## Pnma HfSi(110)/Ia-3 Gd$_2$O$_3$(110) contact
r²SCAN+rVV10 with HSE06 band edges results
remark: this method failed a lab check: a barrier's change between two metals on one substrate; 4f levels left out
electron barrier: 1.06 eV
hole barrier: 4.33 eV

## Sc$_2$TaN$_3$ (Pnma, No. 62)
r²SCAN+rVV10 results
formation energy: -2.0 eV/atom

## Rb$_3$Mo$_2$Br$_9$ (P6$_3$/mmc, No. 194)
r²SCAN+U+rVV10 with independent particles and r²SCAN+U+rVV10's gap, where absorption reaches 1 per μm results
remark: 0.31 eV above the gap
photon energy at which absorption reaches 1 per μm: 3.32 eV

## ScCr$_6$GaGe$_5$ (Pm, No. 6)
r2SCAN meta-GGA results
resistivity times mean free path along worst axis: 112 ×10⁻¹⁶ Ω m²

## ScZrRuAg (P4mm, No. 99), (110) surface, 4.5 Å thin film
DFT-LDA results
work function: 3.9 eV

## La$_2$GeMoO$_8$ (I-4, No. 82), aluminum at the germanium position, 1/5 substitution
GGA-PBEsol results
net spin moment of the cell: 1 μB
largest spin moment on one atom: 0.162 μB

## Fr$_2$CuSb (Cmcm, No. 63), Mössbauer signal from 121Sb nuclei
r²SCAN+rVV10 results
isomer shift against InSb (Sb): 1.17 mm/s
quadrupole coupling (Sb): 0.50 mm/s
field gradient Vzz (Sb): -1.14 ×10²¹ V/m²
field gradient's asymmetry (Sb): 0.16

## Mn$_3$Co (P4/mmm, No. 123)
r2SCAN meta-GGA results
plasma frequency: 4.43 eV
rms Fermi velocity: 5.10 ×10⁵ m/s
resistivity times mean free path: 13.1 ×10⁻¹⁶ Ω m²
lowest plasma frequency: 3.87 eV
highest plasma frequency: 4.69 eV
resistivity times mean free path along best axis: 11.9 ×10⁻¹⁶ Ω m²

## Ag2Au9Ge (P4/mmm)
r2SCAN meta-GGA results
volume: 18 Å³/atom

## Ti2Re2S3Te5 (P3m1)
HSE06 hybrid DFT results
remark: doubtful
net magnetic moment: 0.1 μB/atom

## Cr$_2$OCl$_2$ (Fddd, No. 70)
r²SCAN+U results
hole mass (along a): 2.1 m_e
hole mass (along b): 2.7 m_e
hole mass (along c): 3.7 m_e

## RbLaCdS$_3$ (Cmcm, No. 63)
r²SCAN+rVV10 shifted to the HSE06 gap results
refractive index at long wavelengths: 2.17
electronic permittivity: 4.69
refractive index at 589 nm: 2.27
birefringence at long wavelengths: 0.110
birefringence at 589 nm: 0.128
Abbe number: 16

## InGa$_4$Sb$_5$ (R3m, No. 160)
GGA-PBEsol results
remark: doubtful
lattice thermal conductivity along the c axis at 300 K: 10.28 W/(m K)
experiment: Ga0.8In0.2Sb (alloy, F-43m): thermal conductivity 0.068 W/(cm K) (polycrystal, 300 K)

## θ-copper dialuminide (I4/mcm, No. 140)
phonons alone in r²SCAN, at 300 K results
mean free path of electrons at 300 K in r2SCAN, with any correction for spin-orbit coupling: 15.6 nm
phonon-limited resistivity at 300 K: 5.58 μΩ cm
experiment: resistivity 6.5 μΩ cm (295 K)

## La$_2$Au$_3$Zn$_4$Al (P-4m2, No. 115)
r2SCAN meta-GGA results
quadrupole coupling size (Al): 7.62 MHz
highest NQR line (Al): 2.29 MHz

## Cu2HgSiS4 (Pmn21)
r2SCAN meta-GGA results
lattice thermal conductivity along c at 300 K by the Boltzmann equation in r2SCAN: 1.55 W/(m K)

## Mo4AlGeC2 (P-6m2)
r2SCAN meta-GGA results
quadrupole coupling size (Ge): 69.4 MHz
highest NQR line (Ge): 11.6 MHz
field gradient Vzz (C): 0.17 ×10²¹ V/m²
field gradient's asymmetry (C): 0.00

## Ti$_2$Sn$_3$O$_{10}$ (Cmm2, No. 35), at a temperature of 600 K
r2SCAN meta-GGA results
median free path (heat carriers): 5.2 nm
median speed (heat carriers): 3.3 km/s
median lifetime (heat carriers): 1.2 ps

## K$_2$InGaS$_4$ (C2/c, No. 15)
r2SCAN meta-GGA results
volume: 27 Å³/atom

## MnCo$_6$In$_5$ (Cmmm, No. 65)
r2SCAN meta-GGA results
mean Bader charge (Mn): 0.56 e
mean Bader charge (Co): -0.30 e
mean Bader charge (In): 0.25 e

## CuAu-ordered CuInS2 (P-4m2), -0.5% biaxial strain in the (001) plane
GGA-PBEsol results
energy relative to the unstrained cell: 0.250 meV/atom
mean in-plane stress, positive in tension: -0.390 GPa

## Tl2CaMgCl6 (C2/m)
r²SCAN+rVV10 results
energy above hull: 14 meV/atom
cohesive energy: 3.67 eV/atom
density: 4.32 g/cm³
formation energy with spin-orbit coupling: -1.969 eV/atom

## amorphous Sn79In21 oxide
r²SCAN+rVV10 results
remark: a learned potential made the glass
Cahill-Pohl minimum thermal conductivity at 300 K: 0.97 W/(m K)
Cahill-Pohl minimum thermal conductivity at high temperature: 1.1 W/(m K)
longitudinal speed of sound: 5.27 km/s
transverse speed of sound: 2.70 km/s

## RbCo(SeO$_4$)$_2$ (P-1, No. 2)
r²SCAN+U results
mean electron effective mass: 6.50 m_e